| Compound | Symmetry | System | Theory | Remark | Result | lab value |
|---|---|---|---|---|---|---|
| half-Heusler NiScSb | - | - | DFT-PBEsol | doubtful: the gap is so narrow that the bands may be inverted | me* 0.80 mₑ | - |
| Pd3MnO4 | Cmmm | - | DFT-HSE06 | - | theoretical bandgap 1.44 eV | - |
| rutile GeO2 | P42/mnm | - | DFT-r2SCAN | - | cell volume per atom 9.3 Å³ per atom | volume = 9.26 Å³/atom (diffraction) |
| AgAlSi | P4/nmm | - | DFT-PBEsol | doubtful | ħω_p,c 4.131 eV | - |
| Ta3As2O10F | C2 | - | r²SCAN+rVV10 | - | cell volume per atom 13.9 Å³ per atom | - |
| K2NaAlAs2 | Ibam | - | HSEsol | - | theoretical minimum direct band gap 2.09 eV; crystal density 2.90 g/cm³; formation energy with respect to competing phases -59 meV atom⁻¹ | density = 2.85 g/cm³ (orthorhombic, X-ray density) |
| AuLa | Cmcm | Ag_Au, -0.5% biaxial strain in the (001) plane, 1/12 doping | PET-MAD-S 1.6 (machine-learned potential) | - | substitution energy 1.22 eV | - |
| Co3LiNa2O6 | C2/m | - | DFT-PBE | doubtful | hole conductivity effective mass (directional harmonic mean) 4.567 mₑ | - |
| FeZr2 | I4/mcm | - | DFT-PBEsol | - | compression modulus 133 GPa | - |
| HgMgS2 | P-4m2 | -1% axial strain in the [001] direction | DFT-PBEsol | - | cell parameter a 4.129 Å; length of lattice vector c 5.595 Å; crystal density 5.032 g/cm³; average nearest-neighbor distance ⟨dNN⟩ 2.470 Å; minimum distance from S to its nearest neighbors 2.446 Å; longest S bond length in the first coordination shell 2.543 Å | - |
| Li2GeVO5 | P4/nmm | - | r²SCAN+rVV10 | - | magnetization M 0.00 μB/atom | - |
| Sc2SiI2 | R-3m | - | optB86b-vdW | - | crystal density 4.48 g/cm³; formation energy with respect to competing phases 15 meV atom⁻¹; total DOS at the Fermi energy 0.22 per eV per atom | - |
| ZnAsS3 | C2/m | - | DFT-HSE06 | - | theoretical bandgap 2.43 eV | - |
| NaIn | Fd-3m | - | DFT-r2SCAN | - | resistivity ρ at 300 K 28.4 uOhm cm | - |
| SnLi2SiS4 | I-42m | - | r²SCAN+rVV10 | - | ΔHf -1.01 eV/atom | - |
| HfBa2SbO6 | R3m | - | an independent-particle absorption spectrum (r²SCAN, shifted to HSE06's gap) | - | birefringence Δn at 589 nm 0.044; n at 589 nm 2.20; theoretical optical absorption edge minus bandgap 0.04 eV | - |